orthorhombic BaTh₂Se₄S₂ (Immm, No. 71)
functional: r2SCAN+rVV10
theoretical E_gap: 0.0 eV

triclinic Al₃BO₆ (P1̄, No. 2)
functional: r2SCAN+U
formation energy: -3.1 eV per atom

tetragonal CaPd₂Si₂ (I4/mmm, No. 139), in the unit cell of CaPd₂As₂
functional: PBE
theoretical E_gap: 0.0 eV

trigonal LuCu₃Se₃ (P3̄1m, No. 162)
functional: HSE06
theoretical E_gap: 1.9 eV

Nb₂S₃Se, nanosheet
functional: GFN1-xTB (tight binding)
density of states within about 0.2 eV of the Fermi energy: 1.344 states/eV per atom

tetragonal Tl₂MgBr₄ (I4/mmm, No. 139)
functional: DD-r2SCANH with spin-orbit coupling
theoretical E_gap: 4.7 eV

tetragonal Na₆AsPSe₈ (P4̄, No. 81)
functional: PBEsol
cell volume per atom: 24 Å³/atom

orthorhombic MgFeCrO₄ (Imma, No. 74)
functional: r2SCAN+U
theoretical minimum direct band gap: 1.63 eV

monoclinic Sr₂CaC₃S (P2₁/m, No. 11), non-spin-polarized
functional: r2SCAN
theoretical minimum direct band gap: 0.87 eV

rhombohedral MnRuBr₆ (R3, No. 146)
functional: r2SCAN+U+rVV10
total magnetic moment per atom: 0.4 μ_B/atom

monoclinic Na₂Ni₃(PO₄)₂(OH)₂ (C2/m, No. 12)
functional: r2SCAN+U
largest site-resolved magnetic moment: 1.69 μB
μ0M: 0.00 T
energy gain of the FM state over the most stable alternative spin configuration: -3 meV per magnetic atom

hexagonal ZrReSi (P6̄2m, No. 189)
functional: PBE
smallest unscreened plasma frequency for any polarisation direction: 1.68 eV
ωp (maximum over directions): 2.88 eV
rms Fermi velocity: 3.37 10⁵ m/s
bulk resistivity times mean free path, ρ0λ: 37.9 10⁻¹⁶ Ω m²
resistivity–mean free path product along the most favorable axis: 20.9 10⁻¹⁶ Ω m²
ρλ along the worst axis: 64.0 10⁻¹⁶ Ω m²

Mo5N6 (P63/mcm), (10-10) surface
functional: r2SCAN
WF: 4.1 eV

Fr2LiIr(CN)6 (Fm-3m)
functional: r2SCAN+rVV10
calculated density: 4.41 g/cc
energy relative to competing phases: -15 meV/atom

NaZr2Cd2C (P-3m1)
functional: r2SCAN
calculated density: 5.89 g/cc
energy relative to competing phases: 52 meV/atom
cohesive energy: 4.12 eV per atom
density of states at the Fermi level: 0.61 per eV per atom

trigonal MgCdPI (P3m1, No. 156), As substitutional on P (As(P)), ε_biaxial = -1%, strain plane (0001) in the ordered-cell basis, doping level 1/9
functional: r2SCAN
theoretical largest Eg near the Fermi energy: 0.762 eV
theoretical HOMO-LUMO energy gap ΔEHL: 0.762 eV

monoclinic MgMnFe₄O₈ (C2/m, No. 12)
functional: r2SCAN+U
largest site-resolved magnetic moment: 4.04 μB
μ0M: 0.39 T
energy gain of the FM state over the most stable alternative spin configuration: -265 meV per magnetic atom

orthorhombic CaNiPb (Pnma, No. 62)
functional: r2SCAN
calculated density: 7.75 g/cc
energy relative to competing phases: 96 meV/atom
cohesive energy: 3.53 eV per atom
density of states at the Fermi level: 0.56 per eV per atom

rhombohedral Au₂HgTl₂Bi (R3m, No. 160)
functional: isotropic Eliashberg theory in PBEsol
Tc (isotropic Migdal–Eliashberg): 1.3 K

trigonal Li₂SmCuAs₂ (P3m1, No. 156)
functional: r2SCAN
cell volume per atom: 17 Å³/atom

AuCu3-type ScGa₃
functional: LDA (VWN)
density of states within about 0.2 eV of the Fermi energy: 0.432 states/eV per atom

Ba2ZrSe4 (I4/mmm)
functional: r2SCAN+rVV10
minimum optical vibrational frequency: 31 1/cm
highest Γ-point phonon frequency including LO–TO splitting: 307 1/cm

orthorhombic AgAl₃ (Cmmm, No. 65), in the unit cell of CuAl₃
functional: PBEsol
density of states within about 0.2 eV of the Fermi energy: 0.343 states/eV per atom

monoclinic ZrTaTe₆ (P2₁/m, No. 11)
functional: r2SCAN+rVV10
cell volume per atom: 28 Å³/atom

hexagonal Mo₃B₂S₉ (P6̄2m, No. 189)
functional: HSE06
theoretical E_gap: 1.4 eV

tetragonal La₂Mn₄Si₃H₂ (I4/mmm, No. 139)
functional: r2SCAN
total magnetic moment per atom: 0.0 μ_B/atom

antifluorite K₂O
functional: r2SCAN
theoretical Kane parameter Ep for the transition across the lowest direct bandgap: 3.36 eV

hexagonal AgMgO₂ (P6₃/mmc, No. 194)
functional: r2SCAN
calculated density: 5.54 g/cc
cohesive energy: 3.94 eV per atom
density of states at the Fermi level: 0.611 per eV per atom

trigonal YZrNbN₃ (P3m1, No. 156), wavelength: 633, thickness: 10
functional: PBEsol
smallest principal value of ħω_p: 5.06 eV
R(633 nm): 74 %
negative of the ratio of the real to the imaginary part of the permittivity at 633 nm: 1.25
lightness L*: 85
CIELAB a*: -3
b* value: 22

tetragonal BeNH (P4/nmm, No. 129)
functional: rev-vdW-DF2
calculated density: 1.84 g/cc
energy relative to competing phases: -4 meV/atom

AuSn3 (Pm-3m)
functional: PBEsol
lowest optical-branch frequency at the BZ center (negative for an imaginary mode): 14.52 1/cm

orthorhombic LaMnO₃ (Pnma, No. 62), double counting: following, kelvin: 600
functional: PBEsol+DMFT at 600 K, paramagnetic
DMFT band gap in the paramagnetic phase: 0.0 eV
largest long-time local moment (z component, paramagnetic DMFT): 3.9 μB
largest single-axis instantaneous local moment from dynamical mean-field theory: 4.01 μB
experiment: LaMnO3 (Jahn-Teller distorted perovskite, Pnma): band gap = 1.5 eV (single crystal, reflectance with Kramers-Kronig analysis)